Computed values

Within hybrid DFT (HSE06), Sm<sub>3</sub>AgSiS<sub>7</sub> (P6<sub>3</sub>) (remark: 4f levels left out) is found to have a calculated smallest valence-to-conduction band separation at the same k-point of 2.84 eV.
Within hybrid DFT (HSE06), Na<sub>3</sub>TcBr<sub>7</sub> (Cm) is found to have a calculated smallest valence-to-conduction band separation at the same k-point of 2.30 eV.
Within hybrid DFT (HSE06), C6H6B2O4F2 (P-1) is found to have a calculated smallest valence-to-conduction band separation at the same k-point of 3.84 eV and a bandgap calculated with spin–orbit coupling (SOC) of 3.84 eV.
SrBe2Si2O7 (Pmn21) was studied in hybrid DFT (HSE06), where its calculated smallest valence-to-conduction band separation at the same k-point equals 7.73 eV and its bandgap calculated with spin–orbit coupling (SOC) equals 7.35 eV.
Within hybrid DFT (HSE06), RbSc<sub>2</sub>Cl<sub>6</sub> (C2/m) is found to have a calculated smallest valence-to-conduction band separation at the same k-point of 1.67 eV.
Cs2BaNp2S7 (I4/mmm) was studied in r²SCAN+rVV10, where its calculated smallest valence-to-conduction band separation at the same k-point equals 0.72 eV.
Measurements on AgCuS (room-temperature orthorhombic (beta), Cmc21) find a band gap of 0.9 eV (optical diffuse reflectance). Within hybrid DFT (HSE06), AgCuS (Pnma) is found to have a calculated smallest valence-to-conduction band separation at the same k-point of 1.22 eV and a bandgap calculated with spin–orbit coupling (SOC) of 1.22 eV.
Within hybrid DFT (HSE06), ZnSe<sub>2</sub> (zinc diselenide) (P-42<sub>1</sub>m) is found to have a calculated smallest valence-to-conduction band separation at the same k-point of 2.43 eV.
Within hybrid DFT (HSE06), Ag<sub>2</sub>Sn<sub>3</sub>Se<sub>4</sub> (C2/m) is found to have a calculated smallest valence-to-conduction band separation at the same k-point of 0.55 eV, a bandgap calculated with spin–orbit coupling (SOC) of 0.49 eV and a calculated lowest direct energy gap with spin–orbit effects of 0.52 eV.
Within hybrid DFT (HSE06), Cs<sub>3</sub>VTe<sub>4</sub> (Pnma) is found to have a calculated smallest valence-to-conduction band separation at the same k-point of 1.73 eV and a bandgap calculated with spin–orbit coupling (SOC) of 1.66 eV.
MgHgZn<sub>2</sub>S<sub>4</sub> (I-4) was studied in hybrid DFT (HSE06), where its calculated smallest valence-to-conduction band separation at the same k-point equals 2.60 eV.
V<sub>2</sub>MoTe<sub>5</sub>Se (Cm) was studied in hybrid DFT (HSE06), where its calculated smallest valence-to-conduction band separation at the same k-point equals 0.37 eV.